First-principles data

Within r2SCAN, zinc orthostannate (Zn₂SnO₄) in I4₁/amd, No. 141 (at 9 GPa) is found to have a mean atomic volume of 10.1 Å³ per atom.

Within rigid-ion Morse (force field), B1 zinc oxide (+0.75% uniaxial strain along [001]) is found to have a mean atomic volume of 9.1 Å³ per atom. In experiments on unstrained ZnO (P63mc), the volume is 11.90 Å³/atom (298 K, diffraction).

Ba₃Mn₂S₆ in I4/mmm, No. 139 (spins alternating (100) planes) was studied in PBEsol, where its mean atomic volume equals 24.1 Å³ per atom.

Within HSE06, IrLa₂Pd in Amm2, No. 38 is found to have a mean atomic volume of 24.6 Å³ per atom.

GeTi in P4/mmm, No. 123 was studied in PBEsol, where its mean atomic volume equals 15.3 Å³ per atom.

dysprosium chromate (DyCrO₄) in I4₁22, No. 98 was studied in r2SCAN+U, where its mean atomic volume equals 13.1 Å³ per atom. As measured, DyCrO4 (I41/amd) has a volume of 13.34 Å³/atom (diffraction).

thallium indium disulfide (TlInS₂) in R3m, No. 160 was studied in SCAN, where its mean atomic volume equals 24.0 Å³ per atom. Measurements on TlInS2 (P63/mmc) find a volume of 23.43 Å³/atom (diffraction).

CoSn(PO4)2 in P21/m was studied in r2SCAN+U, where its mean atomic volume equals 11.9 Å³ per atom.

CuGe₂P₄Si in I4̄2m, No. 121 was studied in r2SCAN, where its mean atomic volume equals 19.1 Å³ per atom.

powellite (calcium molybdate) was studied in optB88-vdW, where its mean atomic volume equals 13.1 Å³ per atom. Experimentally, it has a volume of 12.99 Å³/atom (298 K, diffraction).

Within PBEsol, magnesium sulfate (MgSO₄) in Pmn2₁, No. 31 is found to have a mean atomic volume of 10.7 Å³ per atom. As measured, MgSO4 (Pnma) has a volume of 11.35 Å³/atom (diffraction).

pyrochlore neodymium ruthenate was studied in r2SCAN, where its mean atomic volume equals 12.7 Å³ per atom.